Computed values

| compound | symmetry | system | method | remark | result | measured |
|---|---|---|---|---|---|---|
| Sc2V9O12 | P-3m1, No. 164 | - | r2SCAN+U | - | calculated band gap 1.95 eV | - |
| In4Te3 | Pnnm, No. 58 | electron transport | HSE06 + SOC | - | absolute Seebeck coefficient S(T = 600 K) at doping level N = 1e+18 cm⁻³ -396 μV K⁻¹; absolute Seebeck coefficient S(T = 600 K) at doping level N = 1e+19 cm⁻³ -245 μV K⁻¹; absolute Seebeck coefficient S(T = 600 K) at doping level N = 1e+20 cm⁻³ -156 μV K⁻¹; absolute Seebeck coefficient S(T = 600 K) at doping level N = 1e+21 cm⁻³ -54 μV K⁻¹ | - |
| HfZrO4 | Pc, No. 7 | (Ta_Hf–Sr_Hf) defect complex, an ordered alloy | hybrid DFT (HSE06) | the host may rearrange around Sr_Hf–Ta_Hf(+1) | binding energy for (Sr_Hf-Ta_Hf)• from Sr_Hf× + Ta_Hf• (isolated defects minus complex) 0.26 eV | - |
| BaSi2As2 | P42mc | - | r2SCAN+rVV10 | - | highest lattice vibrational frequency 458 cm⁻¹; average phonon frequency 205 cm⁻¹; Debye characteristic temperature from the first moment of the phonon spectrum 392 K; largest gap in the vibrational density of states (VDOS) 40 cm⁻¹; zero-point vibrational energy (ZPVE) 38.0 meV atom⁻¹; isochoric specific heat capacity (298 K) 0.327 J g⁻¹ K⁻¹ | - |
| Bi6VO8(PO4)2 | C2, No. 5 | - | r2SCAN+U | - | calculated min. direct gap 2.13 eV; calculated band gap including spin-orbit coupling 2.00 eV | - |
| KSbSe2 | P-1 | on the r2SCAN+rVV10 structure | QSGW | - | calculated min. direct gap 2.90 eV | - |
| Rh2Pt8Ag | C2/m | - | r2SCAN + SOC | - | magneto-crystalline anisotropy energy density K_MCA 1.56 MJ/m³; magnetic anisotropy ΔE 0.81 meV per magnetic atom; μ₀H_a 13 T; magnetic hardness parameter κ 4.74; BH_max limit 17 kJ/m³; spin contribution to the magnetization 0.29 T | - |
| D03 Fe3Ga | - | - | DFT (LDA) | - | atomic volume 10.9 Å^3/atom | Fe3Ga (Pm-3m): volume 12.67 Å³/atom (diffraction) |